Simulation summary

a hybrid's calculation of manganese's light (HSE06 ΔSCF on r2SCAN+U's structure, scaled to measurement) gives Ca2Sn3O8 in C2/m an emission energy E$_{em}$ of Mn²⁺ of 2.031 eV.
a hybrid's calculation of manganese's light (HSE06 ΔSCF on r2SCAN+U's structure, scaled to measurement) gives orthorhombic ZnMgSiO$_4$ in Imma, No. 74 an emission energy E$_{em}$ of Mn²⁺ of 1.64 eV.